DFT results

r2SCAN + spin-orbit coupling gives holes in Ba1 Nb2 O11 V2 in R-3m, #166 a S (900 K, doping 1e+18 cm⁻³) of 806 μV K⁻¹, a S (900 K, doping 1e+19 cm⁻³) of 608 μV K⁻¹, a S (900 K, doping 1e+20 cm⁻³) of 411 μV K⁻¹ and a S (900 K, doping 1e+21 cm⁻³) of 224 μV K⁻¹.
r2SCAN+rVV10 with HSE06 band edges gives ML TiS3/Ni(111) (remark: the sheet didn't stay whole; this method failed a lab check: a barrier's change between two contacts, against spectra) a ΦBn of 0.198 eV and a ΦBp of 0.917 eV.
MS1 gives a free-standing 2D crystal of Nb1 S3 Se1 W1 in P21/m, #11 (1 layer) (remark: doubtful) a work function of 5.95 eV.
DFT (r2SCAN) gives A15 V3Au an E_f of -0.12 eV per atom.
DFT (PBEsol) predicts that LaNi3Cu2 in P6/mmm (+1.2% biaxial strain in the (0001) plane) has a lowest Γ-point phonon frequency excluding acoustic modes (imaginary reported as negative) of 54.80 cm⁻¹.
r2SCANh predicts that ZrRuO4 in I41md has a maximum on-site magnetic moment of 1.14 Bohr magnetons, a magnetisation μ0M of 0.00 T and an energy advantage of parallel spin alignment over the best alternative arrangement of -91 meV per magnetic atom.
DFT (r2SCAN) gives Nb3 S6 W1 in R3, #146 a density of states within about 0.2 eV of the Fermi energy of 0.556 states/eV per atom.
r2SCAN+U gives Al1 Cr1 F6 In1 in C2, #5 a B0 of 35 GPa.
DFT (r2SCAN) gives defect chalcopyrite ZnAl2Se4 (remark: without LO-TO splitting) a highest Γ-point phonon frequency of 378 cm⁻¹.
r2SCAN + spin-orbit coupling gives electron transport in rutile SnO2 a S (300 K, doping 1e+18 cm⁻³) of -300 μV K⁻¹, a S (300 K, doping 1e+19 cm⁻³) of -126 μV K⁻¹ and a S (300 K, doping 1e+20 cm⁻³) of -33 μV K⁻¹.
DFT (r2SCAN) gives Ca1 Co1 Ru1 Si2 in I-4m2, #119 an unscreened Drude plasma energy of 3.86 eV, a lowest of the three principal unscreened plasma energies of 3.59 eV, a first (lowest) plasmon energy of 17.71 eV, a solar absorptivity of the opaque material of 49 %, a visible transmittance T_vis at a film thickness of 10 nm of 33 % and a spectral width of the hyperbolic regime of 0.00 eV.
hybrid DFT (HSE06) gives CaIn2P2 in P63/mmc a calculated band-gap energy of 1.12 eV.
DFT (r2SCAN) gives antipolar orthorhombic HfO2 a B/G of 1.94, a speed of longitudinal sound waves of 6.20 km s⁻¹, a transverse sound velocity of 3.42 km s⁻¹, an average sound velocity of 3.82 km s⁻¹, a ΘD of 510 K and a minimum lattice thermal conductivity of 1.5 W/(m K). Measurements on HfO2 (P21/c) find a Debye temperature of 484 K (polycrystal, from elastic constants, from sonic-resonance elastic moduli).
DFT (r2SCAN) predicts that Ge1 Nb1 Zr1 in I4/mmm, #139 has an E_f of -0.78 eV per atom.
r2SCAN+U+rVV10 shifted to the HSE06 gap gives Cl6 Cr1 Cs1 Pb1 in P312, #149 a long-wavelength limit of the optical refractive index n∞ of 1.77, an optical dielectric constant of 3.13, a refractive index at a wavelength of 589 nm of 1.82, a Δn (long-wavelength limit) of 0.055, a double refraction for 589 nm light of 0.063 and a Vd of 23.
DFT (PBEsol) predicts that Au2 Ba1 Si1 in P63/mmc, #194 has an elastic stiffness constant C33 of 90.61 GPa, an elastic stiffness constant C44 of 19.71 GPa, a ν_VRH of 0.346, a speed of sound (longitudinal, polycrystalline) of 3.175 km s⁻¹, a polycrystalline transverse sound velocity of 1.542 km s⁻¹ and a Debye temperature derived from elastic moduli of 179.0 K.
DFT-LDA gives O1 Pb1 Sc3 in Pm-3m, #221 an average volume per atom of 16.8 Å3/atom.
r2SCAN with HSE06 band edges predicts that a vacant zinc site in ordered Mg0.75Zn0.25O in Pmmm, #47 (remark: further charges may be stable) has an unpaired electron number in the q = -1 state of 1 and an unpaired electron number in the q = -2 state of 0.00.
DFT (r2SCAN) gives Cu6 Mg6 Zn1 in P6/mmm, #191 a dNN(Cu–Cu) of 2.56 Å, a nearest-neighbour bond length d(Mg–Cu) of 2.66 Å and a nearest-neighbour bond length d(Mg–Zn) of 2.94 Å.
DFT (r2SCAN) gives Hf2FeRu in P4/mmm a ρλ along the worst axis of 29.5 ×10⁻¹⁶ Ω m².
PBEsol+DMFT at 600 K with a fixed double counting, paramagnetic predicts that Hf1 Nb6 Se16 Ti2 W1 in P-6m2, #187 (double counting: fixed, bands: pbesol, kelvin: 600) has an energy gap from paramagnetic DMFT of 0.0 eV, a m*/m_band (DMFT) of 1.95, a coefficient of the T-linear electronic heat capacity per formula unit in DMFT of 39.4 mJ/(mol K²), a maximum single-axis long-lived local moment of the paramagnetic phase from DMFT of 0.75 Bohr magnetons and a largest single-axis instantaneous local moment from dynamical mean-field theory of 1.70 Bohr magnetons.
r2SCAN+rVV10 predicts that the (010) surface plane of Te9 V2 in C2/c, #15 (outermost layer 3 Te, subsurface 2 Te) has a shift of the outer Te atoms toward the vacuum, relative to the slab midplane of 0.01 Å.
r2SCAN with HSE06 band edges predicts that lithium at an interstitial site in orthorhombic Ca2Si (in the growth that favours it most) has a ΔHf (EF = E_VBM + Eg/2) of 0.74 eV.
GFN1-xTB (tight binding) predicts that ordered InAs0.75Sb0.25 in Pmm2, #25 has a lowest Γ-point phonon frequency excluding acoustic modes (imaginary reported as negative) of -30.48 cm⁻¹.